Ca4Fe (space group Pm-3m) by GGA-PBEsol => formation energy 0.33 eV/atom
tetragonal Au2ScZn2 (space group I4/mmm, no. 139) by r²SCAN => formation energy -0.49 eV/atom
orthorhombic Ga3SrY (space group Cmcm, no. 63) by r²SCAN => formation energy -0.62 eV/atom
monoclinic Ge4PtRu3Zr4 (space group Pm, no. 6) by PET-OMat-S (machine-learned potential) => formation energy -0.80 eV/atom
monoclinic As8Ca5 (space group C2/m, no. 12) by r²SCAN => formation energy -0.99 eV/atom
trigonal C2In2TiV3 (space group P3m1, no. 156) by GGA-PBEsol => formation energy -0.52 eV/atom
orthorhombic Cd4MgSe2Te3 (space group Imm2, no. 44) by PET-OMat-S (machine-learned potential) => formation energy -0.60 eV/atom
SrAu5Al2As (space group Pmm2) by r²SCAN => formation energy -0.51 eV/atom
orthorhombic LiRh3Sn5 (space group Pbcm, no. 57) by r²SCAN => formation energy -0.47 eV/atom
monoclinic KPb2Cl5 (potassium lead chloride) (space group P2_1/c, no. 14) by r²SCAN (remark: it relaxed far from the starting structure) => formation energy -1.63 eV/atom
rhombohedral Ni2O6SbSc (space group R3, no. 146) by r²SCAN => formation energy -2.00 eV/atom
tetragonal AlGaIn2P4 (space group P-4m2, no. 115) by LDA => formation energy -0.34 eV/atom
triclinic BaF7LaMg (space group P-1, no. 2), no spin by r2SCAN+U => formation energy -4.21 eV/atom
MgZr5 (space group P-62m) by r²SCAN => formation energy 0.05 eV/atom
monoclinic BiSI (bismuth sulfoiodide) (space group C2/m, no. 12) by rev-vdW-DF2 => formation energy -0.65 eV/atom; vs experimental value: BiSI (Pnma): formation enthalpy = -116.3 kJ/mol (powder, 298 K, decomposition pressure measurements)
Hf2C (space group Fd-3m) by r²SCAN => formation energy -0.77 eV/atom
tetragonal Y3Cu2CmO8 (space group P4mm, no. 99) by r2SCAN+U => formation energy -2.97 eV/atom
monoclinic BaP3 (space group C2/m, no. 12) by r²SCAN => formation energy -0.83 eV/atom
USi3 (space group Pm-3m) by GGA-PBE => formation energy -0.38 eV/atom; vs experimental value: formation enthalpy = -31.6 kcal/mol (298 K)
monoclinic Mo2TaW (space group C2/m, no. 12) by BEEF-vdW => formation energy -0.09 eV/atom
rhombohedral Au2BaNi (space group R-3m, no. 166) by MS-B86bl => formation energy -0.37 eV/atom
tetragonal CrN2Th (space group P4/mmm, no. 123) by r²SCAN => formation energy -1.37 eV/atom
monoclinic O6Sr2TaV (space group P2_1/c, no. 14) by r2SCAN+U => formation energy -3.25 eV/atom
tetragonal Cu2NdO2PrS2 (space group P4mm, no. 99) by r²SCAN => formation energy -2.17 eV/atom